DFT results

| formula | symmetry | case | functional | result | expt. |
|---|---|---|---|---|---|
| PbGeO3 | R-3 | - | HSE06 | computed direct band gap 4.57 eV; D_calc 6.20 g cm⁻³; energy relative to competing phases 5 meV per atom | PbGeO3 (phase not stated): density 6.54 g/cm³ (single crystal) |
| Hg2SbF7 | C2/m | - | r2SCAN+D4 | heat of formation -2.06 eV atom⁻¹ | - |
| ThIrIn5 | P4/mmm | - | r2SCAN | D_calc 9.91 g cm⁻³; energy relative to competing phases -23 meV per atom; energy of cohesion 4.03 eV atom⁻¹; electronic DOS g(EF) 0.53 per eV per atom | - |
| CuInSi2As4 | I-4 | - | r2SCAN+rVV10 | electron DOS mass 0.34 m_0; lightest principal electron mass 0.17 m_0; heaviest principal electron mass 0.25 m_0; interband spacing to the next-higher band at the electron band edge 0.41 eV; DOS effective mass md* for holes 0.55 m_0; hole effective mass in the lightest direction 0.33 m_0 | - |
| AsCl5 | Cmm2 | - | r2SCAN+D4 | magnetization M 0.00 μ_B/atom | - |
| MnNiGe | P4/nmm | - | r2SCAN | magnetization M 1.06 μ_B/atom | - |
| epsilon-TiH2 | - | under an applied pressure of 2.5 GPa | PBEsol | computed band gap 0.00 eV | TiH2 (Fm-3m) at ambient pressure: band gap 0 eV (metallic, no gap) |
| wurtzite AlN | P6_3mc | under an applied pressure of 8 GPa | PBE | lowest optical phonon frequency at Γ (imaginary shown as negative) 237.0 cm-1 | - |
| Ce3Y4O12 | P-1 | non-spin-polarized | r2SCAN | D_calc 5.86 g cm⁻³; energy of cohesion 7.07 eV atom⁻¹ | - |
| TaSiC2 | P3m1 | - | PBEsol | mean atomic volume 12.2 Å3/atom | - |
| BaTb2MgO5 | Immm | - | r2SCAN | heat of formation -3.44 eV atom⁻¹ | - |
| Hf2Zr3Ir3H | P6_3/mcm | - | r2SCAN | D_calc 12.98 g cm⁻³; energy relative to competing phases 26 meV per atom; energy of cohesion 6.77 eV atom⁻¹; electronic DOS g(EF) 0.89 per eV per atom | - |